Calculated properties

formula; symmetry; case; functional; remark; result; lab value
lithia; Fm-3m; +1% (001) biaxial strain; DFT (PBEsol); -; lowest zone-centre optic mode frequency (negative when imaginary) 429.2 cm^-1; -
TiRuTe; F-43m; start: r²SCAN; GW (G0W0 from r2SCAN); -; calculated Eg 1.2 eV; -
CuScTe2; P3m1; -; DFT (r2SCAN); -; me* 0.72 m₀; -
zinc-blende ZnS; F-43m; -0.8% (001) biaxial strain; DFT (PBEsol); -; me* 0.17 m₀; unstrained ZnS (F-43m): electron mass = 0.2 m_e (infrared cyclotron resonance in pulsed fields)
Li3Al2; R-3m; -; DFT (PBE); -; "D_calc 1.54 g/cc; E_hull (compound itself excluded from the hull) -8 meV/atom; cohesion energy 2.53 eV atom⁻¹; N(EF) 0.20 per eV per atom"; -
La2PdSi3; P6/mmm; -; DFT (r2SCAN); -; E_form -1.0 eV atom⁻¹; -
rubidium diuranate; C2/m; -; DFT (r2SCAN); -; total magnetic moment per atom 0.0 μ_B/atom; -
Nb6PdAu; Pm-3; -; DFT (LDA); -; total magnetic moment per atom 0.0 μ_B/atom; -
BaPtCl6; R-3m; -; r2SCAN+D3; -; total magnetic moment per atom 0.0 μ_B/atom; -
Ni4CdIn; F-43m; -; DFT (r2SCAN); -; total magnetic moment per atom 0.2 μ_B/atom; -
CdSiP2; Pna21; -; DFT (r2SCAN); without LO-TO splitting; maximum zone-center phonon frequency (no LO-TO splitting) 491 cm^-1; -
RbKMnCl5; Pmmm; -; r2SCAN+U; -; "D_calc 2.48 g/cc; E_hull (compound itself excluded from the hull) 17 meV/atom"; -
Ag2ZrBr6; R-3; -; DFT (r2SCAN); -; electronic part of the relative permittivity at the r²SCAN level 4.49; -
SrZn2N2; P-3m1; -; DFT (r2SCAN); -; "D_calc 6.10 g/cc; E_hull (compound itself excluded from the hull) -5 meV/atom; cohesion energy 3.29 eV atom⁻¹"; -
BaSrFeO4; Aea2; -; r2SCAN+U; -; "D_calc 5.75 g/cc; E_hull (compound itself excluded from the hull) 13 meV/atom"; -
wurtzite InN; P63mc; +1.2% biaxial strain in the (0001) plane; PBE0; doubtful: the step to a band edge, which was taken from another method's bands, may not hold here; calculated direct gap Eg,dir 1.366 eV; unstrained InN (P63mc): band gap = 0.7 eV (approximate)
antifluorite distrontium silicide; -; -; DFT (r2SCAN); -; "D_calc 3.04 g/cc; E_hull (compound itself excluded from the hull) 6 meV/atom; cohesion energy 3.21 eV atom⁻¹"; -
RbNaMn2N2; P4/nmm; -; DFT (r2SCAN); -; total magnetic moment per atom 0.0 μ_B/atom; -
B2O3; P1; -; DFT (r2SCAN); -; electronic part of the relative permittivity at the r²SCAN level 2.91; -
double perovskite Ca2CrOsO6; -; -; DFT (PBE); -; E_form -2.1 eV atom⁻¹; -
Hf4Sn2B2C; R-3m; -; DFT (r2SCAN); -; r2SCAN resistivity of a square wire of width 8 nm at room temperature 27.4 uOhm cm; -
boron nitride; F-43m; -1% (001) biaxial strain; RPBE; -; me* 0.39 m₀; -
HfZrSe2Te2; P2/m; isolated sheet, layer count 1; PBE+D3(BJ); -; cleavage energy 0.5 J/m2; -
K2NaLuF6; I4/m; -; hybrid DFT (HSE06); -; total magnetic moment per atom 0.0 μ_B/atom; -